Computed values

crystal & symmetry & case & functional & remark & result & experiment \\
\hline
BaPoO$_3$ & R$\bar{3}$c & - & r2SCAN+rVV10 & - & D$_{calc}$ 7.80 g/cm^3; ΔE vs. competing phases -42 meV per atom; atomisation energy per atom 4.67 eV per atom & - \\
LiEu2AlO4 & P21/m & - & GGA-PBE & - & total magnetic moment per atom 1.75 Bohr magnetons per atom & - \\
CuAl & Pmmn & same cell size and shape as AgAl & r2SCAN meta-GGA & - & average DOS within approximately ±0.2 eV of the Fermi level 0.313 states/eV per atom; average v$_F$ 8.215 10⁵ m/s; free-carrier plasma energy averaged over all directions 7.001 eV; orientationally averaged ρλ figure of merit 10.83 10⁻¹⁶ Ω m² & - \\
anti-CdCl2-type dicesium oxide & - & - & r2SCAN+rVV10 & - & computed bandgap energy 1.22 eV & band gap 2.0 eV (approximate) \\
SrGa & Cmcm & - & anisotropic Eliashberg theory in PBEsol & - & superconducting critical temperature T$_c$ (anisotropic Migdal–Eliashberg) 1.3 K & - \\
Hf$_4$B$_2$O & R$\bar{3}$m & - & r2SCAN meta-GGA & - & volume per atom 14.1 Å3/atom & - \\
KZnSb & P63/mmc & - & HSE06 hybrid DFT & - & computed bandgap energy 1.42 eV & - \\
alpha-V2O5 & Pmmn & - & r2SCAN+rVV10 & - & volume per atom 12.3 Å3/atom & volume 12.80 Å³/atom (292 K, diffraction) \\
KGa$_2$I$_3$Br$_4$ & Cm & - & r2SCAN+rVV10 & - & ΔE$_f$ -0.97 eV per atom & - \\
PbBe2P2 & P-3m1 & - & PET-MAD-S 1.6 (machine-learned potential) & without LO-TO splitting & highest Γ-point phonon frequency 485 cm-1 & - \\
antifluorite dilithium selenide & Fm$\bar{3}$m & under biaxial strain of +2% in the (111) plane & GGA-PBEsol & - & volume per atom 18.1 Å3/atom & unstrained Li2Se (Fm-3m): volume 18.05 Å³/atom (diffraction) \\
Cs2VOF5 & I4mm & gap: HSE06, wavelength: 228, thickness: 500 & r2SCAN meta-GGA & - & computed Kane parameter E$_p$ for the transition across the lowest direct bandgap 0.00 eV & - \\
Ti2PtAl & I4/mmm & - & PET-OMat-S (machine-learned potential) & - & volume per atom 15.7 Å3/atom & - \\
ScGa2AlN4 & P-42m & - & PET-OMat-S (machine-learned potential) & - & volume per atom 12.2 Å3/atom & - \\
In$_3$BN$_4$ & R$\bar{3}$m & - & PET-OMat-S (machine-learned potential) & - & volume per atom 11.2 Å3/atom & - \\
BaIr & P4/nmm & - & GGA-PBE & - & total magnetic moment per atom 0.00 Bohr magnetons per atom & - \\
TaNbC$_2$ & P$\bar{6}$m2 & - & MACE-MPA-0 (machine-learned potential) & - & wavenumber of the lowest-lying optical phonon at the Brillouin zone centre (negative if imaginary) 116.6 cm-1 & - \\
Ag$_2$PdBr$_2$Cl$_4$ & Pnnm & - & r2SCAN meta-GGA & - & D$_{calc}$ 4.65 g/cm^3; ΔE vs. competing phases 9 meV per atom; atomisation energy per atom 2.51 eV per atom & - \\
AcInSi & Imma & (001) surface & r2SCAN meta-GGA & - & surface energy per unit area 0.97 J/m^2 & - \\
BaSrZrSnO$_6$ & I$\bar{4}$ & - & r2SCAN meta-GGA & doubtful: the cell and its end members may not have kept one structure & mixing energy relative to Sr$_2$ZrSnO$_6$ and Ba$_2$ZrSnO$_6$ in the I4/m structure 10.18 meV per atom & - \\
NiMnI$_2$ & R3m & - & r2SCAN+rVV10 & - & total magnetic moment per atom 0.00 Bohr magnetons per atom & - \\
TiMo$_3$ & Cmmm & - & r2SCAN meta-GGA & - & volume per atom 15.8 Å3/atom & - \\
As$_3$P & R3m & wavelength: 633, thickness: 10 & PBEsol, from the optical spectrum & - & Drude plasma energy ħω_p 2.70 eV & - \\
Ti$_4$Ni$_5$Sb$_5$ & I$\bar{4}$ & - & GGA-PBE & - & volume per atom 18.4 Å3/atom & - \\